Formula	Symmetry	Case	Method	Result	measured
Cu3(SeO3)2Cl2	P-1	-	r2SCAN+U	mean atomic volume 15.7 Å3/atom	volume 15.50 Å³/atom (diffraction)
Na2Mn(SO4)2·2H2O	P21/c	-	r2SCAN+U and HSE06	electronic part of the relative permittivity (εel) 2.39; ionic dielectric constant 5.15; refractive index 1.55; birefringence magnitude 0.025; below-gap reflectance 0.046; clamped-ion polarisability 14.9 Å³ per formula unit	refractive index 1.545 (at 589 nm, middle principal value)
MgIn3Bi	P-1	-	r2SCAN+rVV10	DOS at the Fermi level (SOC included) 0.38 per eV per atom	-
KTl2ReBr8	P2/m	-	r2SCAN+rVV10	DOS at the Fermi level (SOC included) 0.24 per eV per atom	-
Sr5RhAg2	P-1	gold-on-rhodium substitution, 1 in every 4 substituted	HSEsol	mean density of states in a window of roughly ±0.4 eV centred on EF 0.531 states/eV per atom	-
tetragonal CsPb2Cl5	I4/mcm	-	r2SCAN+rVV10	cv at 298 K 0.268 J g⁻¹ K⁻¹	-
Sr2Pd4Ga3Sb	P-4m2	-	r2SCAN	compression modulus 86 GPa	-
K2AgMnCl5	Cmc21	-	r2SCAN+U+rVV10	antiferromagnetic transition temperature 6.6 K; mean-field ordering temperature 47 K; Weiss temperature θW -48 K; bandwidth of spin-wave excitations 4.9 meV; maximum spin-wave velocity 3.1 km s⁻¹	-